Benchmark for rock-salt CaSe

### TO phonon
| source | value | notes |
|---|---|---|
| vdW-DF-cx | 184 cm⁻¹ | calculated |
| r2SCAN+D4 | 183 cm⁻¹ | calculated |
| MS2 | 181 cm⁻¹ | calculated |
| DFT-PBEsol | 182 cm⁻¹ | calculated |
| PBE0 | 177 cm⁻¹ | calculated |
| DFT-PBE | 169 cm⁻¹ | calculated |
| DFT-r2SCAN | 179 cm⁻¹ | calculated |
| revPBE | 159 cm⁻¹ | calculated |
| revPBE+D3 | 192 cm⁻¹ | calculated |
| PET-MAD, harmonic, on a structure that the potential relaxed and DFT didn't | 178 cm⁻¹ | calculated |
| LAK | 176 cm⁻¹ | calculated |
| vdW-DF2 | 162 cm⁻¹ | calculated |
| DFT (LDA) | 191 cm⁻¹ | calculated |
| DFT-HSE06 | 177 cm⁻¹ | calculated |
| expt. | 168 cm⁻¹ | - |

### Heat capacity at 300 K
| source | value | notes |
|---|---|---|
| DFT-PBE | 48.8 J/(K mol CaSe) | calculated |
| DFT (LDA) | 48.2 J/(K mol CaSe) | calculated |
| PET-OMAD-S (machine-learned potential) | 48.56 J/(K mol CaSe) | calculated |
| DFT-PBEsol | 48.48 J/(K mol CaSe) | calculated |
| DFT-r2SCAN | 48.4 J/(K mol CaSe) | calculated |
| PBEsol, quasi-harmonic to first order, at constant pressure, with the electrons' part, if any | 48.6 J/(K mol CaSe) | calculated |
| expt. | 11.5 cal/(mol K) | heat capacity, 298.15 K |
| expt. | 48.1 J/(mol K) | heat capacity, B1, 298.15 K |

### Electronic dielectric constant
| source | value | notes |
|---|---|---|
| r2SCAN, on the r2SCAN+D4 structure | 5.1 | calculated |
| PBE0 | 4.92 | calculated |
| DFT-HSE06 | 4.96 | calculated |
| r2SCAN0 | 4.68 | calculated |
| revPBE+D3 | 5.68 | calculated |
| DFT-r2SCAN | 5.08 | calculated |
| HSE06+D3 | 5.07 | calculated |
| r2SCAN+rVV10 | 5.13 | calculated |
| DFT-PBE | 5.623 | calculated |
| revPBE | 5.47 | calculated |
| DFT (LDA) | 6.037 | calculated |
| r2SCANh | 4.89 | calculated |
| DFT-PBEsol | 5.841 | calculated |
| r2SCAN and r2SCAN+rVV10 | 5.11 | calculated |
| expt. | 5.1 | rock-salt |
| expt. | 5.04 | rock-salt |

### Lattice constant a
| source | value | notes |
|---|---|---|
| revPBE+D3 | 5.848 Å | calculated |
| PBE0 | 5.945 Å | calculated |
| DFT-r2SCAN | 5.943 Å | calculated |
| DFT (LDA) | 5.792 Å | calculated |
| DFT-HSE06 | 5.94 Å | calculated |
| revPBE | 6.021 Å | calculated |
| BLYP | 6.04 Å | calculated |
| HSE06+D3 | 5.836 Å | calculated |
| r2SCAN+D4 | 5.917 Å | calculated |
| DFT-PBE | 5.959 Å | calculated |
| B3LYP | 6.008 Å | calculated |
| MS2 | 5.928 Å | calculated |
| DFT-PBEsol | 5.876 Å | calculated |
| vdW-DF2 | 6.049 Å | calculated |
| expt. | 5.91 Å | rocksalt |
| expt. | 5.927 Å | - |
| expt. | 5.92 Å | cF8 |

### Cohesive energy
| source | value | notes |
|---|---|---|
| RPA, on the r2SCAN+rVV10 structure | 4.26 eV/atom | calculated |
| the RPA on formation and cohesion (on r2SCAN's orbitals) | 4.26 eV/atom | calculated |
| r2SCAN+rVV10 | 4.79 eV/atom | calculated |
| DFT-r2SCAN | 4.63 eV/atom | calculated |
| diffusion Monte Carlo, on the r2SCAN+rVV10 structure | 4.54 eV/atom | calculated |
| diffusion Monte Carlo on cohesion (with LDA's fixed nodes) | 4.56 eV/atom | calculated |
| AFQMC, on the r2SCAN+rVV10 structure | 4.52 eV/atom | calculated |
| expt. | 185 kcal/mol, or 4.01 eV per atom | six-coordinate structure |

### Direct gap
| source | value | notes |
|---|---|---|
| DFT-r2SCAN | 3.46 eV | calculated |
| G₀W₀@HSE06, on the r2SCAN+rVV10 structure | 5.08 eV | calculated |
| GW (G₀W₀@LDA) | 4.39 eV | calculated |
| DFT (LDA) | 2.75 eV | calculated |
| DFT-PBEsol | 2.84 eV | calculated |
| GW (G₀W₀@PBEsol) | 4.50 eV | calculated |
| r2SCAN+D3(BJ) | 3.46 eV | calculated |
| B3PW91 | 4.69 eV | calculated |
| GW (G₀W₀@r2SCAN) | 5.02 eV | calculated |
| PBE0 | 4.74 eV | calculated |
| TASK, on the r2SCAN+rVV10 structure | 4.36 eV | calculated |
| DFT-PBE | 2.99 eV | calculated |
| GW (G₀W₀@PBE) | 4.60 eV | calculated |
| PBEsol+D3(BJ) | 3.00 eV | calculated |
| expt. | 4.9 eV | smallest direct gap, NaCl type, single crystal, 2 K, direct gap at X point |
| expt. | 4.9 eV | smallest direct gap, at an unstated temperature |